DFT results

| compound | symmetry | measured | theory | volume [Å3/atom] |
|---|---|---|---|---|
| Ti2MnIr | P4/mmm | - | DFT (r2SCAN) | 14.0 |
| LiAg2VO4 | P21/c | - | DFT (r2SCAN) | 13.1 |
| K2Si4O9 | C2/m | K2Si4O9 (P63/m): volume 12.00 Å³/atom (diffraction) | DFT (r2SCAN) | 15.6 |
| MoGa2 | Fddd | - | r2SCAN+rVV10 | 15.0 |